Calculations on SrBiO2F (space group P21/m) with r²SCAN yield an isochoric specific heat at 298 K of 0.311 J/(g K).

With r2SCAN+rVV10 with HSE06 band edges, we obtain for Cu on the Cd site (Cu_Cd) in Cu2CdGeTe4 (space group I-42m, no. 121) a transition level above valence band (0/-1) of 0.04 eV and a transition level below conduction band (0/-1) of 0.65 eV.

Calculations on Sr5In (space group R32) with HSE12 (remark: doubtful: the average over energy may be far from the value at the Fermi level itself, and can even change the other way) yield a density of states within about 0.2 eV of the Fermi level of 0.918 states/eV per atom.

Calculations on perovskite lutetium manganite with r2SCAN+U yield a volume of 11 Å³ per atom. When LuMnO3 (P63cm) is measured, the volume is 11.96 Å³/atom (293 K, diffraction).

Calculations on La2RhSn2 (space group C2/m, no. 12) with r²SCAN yield a mean interband ε2 from 800 to 2500 nm of 28.

With vdW-DF, we obtain for scheelite-type barium molybdate (space group I4_1/a, no. 88) (biaxially strained by -1.5% in the (001) plane) an energy relative to the unstrained cell of 2.249 meV/atom and a mean in-plane stress, positive in tension of -1.494 GPa.

With r²SCAN, we obtain for HfNiRhZn (space group I-4m2, no. 119) an electrons per atom (filled shells, Zn 3d) of 9.9 and a band centre from the Fermi level (filled shells, Zn 3d) of -7.41 eV.

Calculations on AgCu2AsS4 (space group I-42m) with r²SCAN yield a rms displacement at 298 K (Ag, c) of 0.155 Å, a rms displacement at 298 K (Ag, perpendicular to c) of 0.161 Å, a rms displacement at 298 K (Cu, c) of 0.138 Å, a rms displacement at 298 K (Cu, perpendicular to c) of 0.137 Å, a rms displacement at 298 K (As, c) of 0.088 Å and a rms displacement at 298 K (As, perpendicular to c) of 0.089 Å.

With r²SCAN, we obtain for MnFeCo2Ga4 (space group C2/m, no. 12) a net magnetic moment of 0.0 μB per atom.

Calculations on CrCoAs (space group Pnma, no. 62) with r²SCAN (remark: metallic, and in good metals electrons carry most of the heat) yield a bulk over shear modulus of 1.88, a longitudinal sound speed of 5.35 km/s, a transverse sound speed of 2.99 km/s, a mean sound speed of 3.32 km/s, a Debye temperature of 418 K and a minimum lattice thermal conductivity of 1.1 W/(m K).

Calculations on Fe6CoSi (space group P4/mmm) with r²SCAN yield a shear modulus of 86 GPa and a Young's modulus of 224 GPa.

Calculations on CaPdCuGe2 (space group I-4m2) with r²SCAN yield a quadrupole coupling size (Pd) of 25.9 MHz, a highest NQR line (Pd) of 7.78 MHz, a field gradient Vzz (Cu) of 0.81 ×10²¹ V/m², a field gradient's asymmetry (Cu) of 0.00, a quadrupole coupling size (Cu) of 4.32 MHz and a highest NQR line (Cu) of 2.16 MHz.

Calculations on Na2LiAgCl4 (space group Imma, no. 74) with r²SCAN yield a distance to the next valence band of 0.00 eV.

With GGA-PBEsol, we obtain for Sc4ZrHg (space group P4/mmm, no. 123) a bulk modulus of 69 GPa.

Calculations on V2CoPt9 (space group P4/mmm) with r²SCAN yield a volume of 15 Å³ per atom.

Calculations on LiMgCu12Al2 (space group Imm2) (+1.6% biaxial strain in the (010) plane) with GGA-PBEsol yield a volume of 12 Å³ per atom.

Calculations on Ni4Al11 (space group P-1, no. 2) with r²SCAN yield a mean Bader charge (Ni) of -3.17 e and a mean Bader charge (Al) of 1.15 e.

With r2SCAN+rVV10, we obtain for the Pt(110)/InSe monolayer contact a unrelaxed work of separation of 1.279 J/m², a spacing of 2.218 Å, a work function of the contact of 5.342 eV and a change of vacuum level on adding the sheet of -0.634 eV.

With r2SCAN+U, we obtain for Ba3Zr2MoO9(2 0 -1) (space group C2/m, no. 12) (top layer Zr2MoO6, then Ba3O3 and, on the other side, top layer Ba3O3, then Zr2MoO6) a mean surface energy of 1.15 J/m², a filled surface states above valence top of 0.23 eV and a mean tensile surface stress averaged over directions of 1.2 N/m.

Calculations on ZrRuMnAl (space group F-43m, no. 216) (+1.6% uniaxial deformation along [001]) with OFR2 yield a net magnetic moment of 0.5 μB per atom.

With r2SCAN+rVV10 shifted to the HSE06 gap, we obtain for Na2SrPbBr6 (space group R3) an onset of direct absorption at 1 per μm of 4.83 eV, a theoretical onset above band gap of 0.05 eV, an onset of direct absorption at 10 per μm of 5.01 eV, a direct absorption at 589 nm of 0.00 per μm and an efficiency of an ideal solar cell 0.5 μm thick by direct absorption of 0.0 %.

Calculations on Bi2CoPtO8 (space group Cmmm, no. 65) with r2SCAN+U yield a bulk over shear modulus of 2.34, a longitudinal sound speed of 5.46 km/s, a transverse sound speed of 2.85 km/s, a mean sound speed of 3.19 km/s, a Debye temperature of 412 K and a minimum lattice thermal conductivity of 1.2 W/(m K).

Calculations on In7Sn2 (space group P-31m) with MACE-MPA-0 (machine-learned potential) yield a shear modulus (Hill average) of 3.80 GPa, a Young's modulus (Hill average) of 10.97 GPa, an elastic constant C11 of 41.23 GPa, an elastic constant C12 of 29.64 GPa, an elastic constant C13 of 26.60 GPa and an elastic constant C33 of 43.77 GPa.

With HSE, we obtain for Pt2Te(0001) (space group P6_3/mmc, no. 194) (8.7 Å thin film) a density of states within about 0.2 eV of the Fermi level of 0.392 states/eV per atom.